V2AgTe4 (P3m1)
functional: PBEsol+DMFT
electronic heat capacity coefficient: 36.883 mJ/(mol K²)

Si-H-C glass (27 at.% H and 13 at.% C, balance Si, 1.908 g/cc)
functional: r2SCAN+rVV10
remark: a learned potential made the glass; the alloy has partly unmixed
S_vib(300 K): 1.92 k_B per atom
E_ZPE: 123 meV per atom

Ba3Pd4Sb4 (barium palladium antimonide) (C2/m)
functional: r2SCAN+rVV10
energy above the ground-state hull: 0.0 meV per atom
atomization energy per atom: 4.20 eV atom⁻¹
DOS(E_F): 0.45 per eV per atom
bare electronic specific heat coefficient γ: 11.6 mJ/(mol K²)
density ρ: 7.38 g/cm3
DFT+SOC formation energy: -0.954 eV atom⁻¹

chalcopyrite CuInSe2 (I-42d)
functional: r²SCAN
equilibrium volume at 300 K: 24.79 Å3/atom
ρ(300 K): 5.63 g/cm3
static-lattice bulk modulus: 61 GPa
0 K bulk modulus: 60 GPa
300 K bulk modulus: 59 GPa
heat capacity C_p at 300 K: 96.4 J/(mol K)
observed: volume = 24.24 Å³/atom (diffraction), density = 5.77 g/cm³ (chalcopyrite), bulk modulus = 75 GPa

BaAg6O4 (barium silver oxide) (Pnna)
functional: r²SCAN
vibrational entropy S_vib at T = 50 K: 87 J/(mol K)
vibrational entropy S_vib at T = 100 K: 186 J/(mol K)
vibrational entropy S_vib at T = 200 K: 320 J/(mol K)
vibrational entropy S_vib at T = 298 K: 414 J/(mol K)
vibrational entropy S_vib at T = 600 K: 594 J/(mol K)
vibrational entropy S_vib at T = 1000 K: 732 J/(mol K)

CrNi intermetallic (P4/mmm)
functional: r2SCAN, quasi-harmonic to first order, at constant pressure, with the electrons' part, if any
C_p(300 K) from r2SCAN: 47.8 J/(mol K)

Hf4FeGa3 intermetallic (Pmm2)
functional: r²SCAN
energy above the ground-state hull: 92 meV per atom
atomization energy per atom: 5.25 eV atom⁻¹
DOS(E_F): 0.61 per eV per atom
bare electronic specific heat coefficient γ: 11.60 mJ/(mol K²)
density ρ: 11.26 g/cm3
DFT+SOC formation energy: -0.427 eV atom⁻¹

Ca3Pd2Cu intermetallic (Pnma)
functional: r²SCAN
energy above the ground-state hull: 29 meV per atom
atomization energy per atom: 3.56 eV atom⁻¹
DOS(E_F): 0.49 per eV per atom
bare electronic specific heat coefficient γ: 6.96 mJ/(mol K²)
density ρ: 4.66 g/cm3